[DFT (r2SCAN)] Cs2PdO2 (Immm, no. 71): calculated E_gap = 1.00 eV
[hybrid DFT (HSE06)] FeNi6Pd (P4/mmm, no. 123): calculated E_gap = 0.00 eV
[hybrid DFT (HSE06)] C26H36NiO4P2 (P-1, no. 2): calculated E_gap = 3.28 eV
[hybrid DFT (HSE06)] Rb2KYF6 (P21/c): calculated E_gap = 8.64 eV
[GW (G0W0@r²SCAN)] ordered CaSe0.8Te0.2 (I4/m, no. 87): calculated E_gap = 3.67 eV
[DD-r²SCANH+SOC] wolframite-type GaTaO4 (P2/c): calculated E_gap = 6.02 eV; vs experimental value: band gap = 4.61 eV (powder, diffuse reflectance)
[DFT (r2SCAN)] Tl3BiSe3 (R3m, no. 160): calculated E_gap = 1.25 eV
[hybrid DFT (HSE06)] NbCu2Pt (P4/mmm, no. 123), in the NbRu2Pt lattice: calculated E_gap = 0.00 eV
[GW (G0W0@HSE06)] AgHg2GaSe2S2 (Fmm2, no. 42): calculated E_gap = 0.89 eV
[DD-r²SCANH] akermanite Ca2MgSi2O7: calculated E_gap = 8.37 eV; vs experimental value: optical gap = 7.0 eV (roughly, between 10 K and room temperature, from the excitation spectra of Eu²⁺)
[DD-r²SCANH with spin-orbit coupling] scheelite-type SrMoO4 (I41/a, no. 88), at the r²SCAN equilibrium geometry: calculated E_gap = 6.65 eV
[hybrid DFT (HSE06)] Cm2BrCl5 (Pm): calculated E_gap = 5.25 eV
[DFT (r2SCAN)] Zn6Ga5 (C2/m): calculated E_gap = 0.00 eV
[hybrid DFT (HSE06)] FeGaAlSe4 (P222, no. 16): calculated E_gap = 2.41 eV
[hybrid DFT (HSE06)] Sr6Si2NBr (Fm-3m): calculated E_gap = 0.47 eV
[hybrid DFT (HSE06)] BaCu2ZrS4 (I222): calculated E_gap = 2.13 eV
[hybrid DFT (HSE06)] PtP4F12 (I-43m): calculated E_gap = 6.40 eV
[DFT (r2SCAN)] CuIn2BiSe2 (I-4m2, no. 119): calculated E_gap = 0.00 eV
[r²SCAN+D3(BJ)] ZnBiI (Cmcm, no. 63): calculated E_gap = 0.20 eV
[hybrid DFT (HSE06)] MoNiAg2Al6 (Amm2, no. 38), at 6 gigapascals: calculated E_gap = 0.00 eV
[hybrid DFT (HSE06)] KAgZn3O4 (Cm, no. 8), +2.4% biaxial strain in (010), no Poisson relaxation: calculated E_gap = 1.61 eV
[r²SCAN+rVV10] Cs2AgMnS4 (Fddd, no. 70): calculated E_gap = 0.72 eV
[hybrid DFT (HSE06)] Ca5Sn3O (I4/mcm, no. 140): calculated E_gap = 0.00 eV
[hybrid DFT (HSE06)] La2Te2S (Pnma, no. 62): calculated E_gap = 0.68 eV
[hybrid DFT (HSE06)] Ba2CoPdN (P4/mmm, no. 123): calculated E_gap = 0.00 eV
[DFT (r2SCAN)] Cs2AuBr (Fm-3m): calculated E_gap = 3.46 eV
[DFT (r2SCAN)] ZnBeO2 (Pmc21, no. 26): calculated E_gap = 3.15 eV
[r²SCAN+U] PdCrTaO6 (P42nm, no. 102): calculated E_gap = 0.70 eV
[r²SCAN+U] K3Mo(PO4)2 (P-3m1): calculated E_gap = 3.96 eV
[DD-r²SCANH with spin-orbit coupling] α-GeSe (Pnma), on the r2SCAN+rVV10 structure: calculated E_gap = 1.37 eV; vs experimental value: band gap = 1.0 eV (single crystal, optical absorption)
[hybrid DFT (HSE06)] LaAcI4 (P2/m, no. 10): calculated E_gap = 0.00 eV
[r²SCAN-L] Ca4RhAl3 (Pmm2, no. 25), in the Ca4RhGa3 lattice: calculated E_gap = 0.00 eV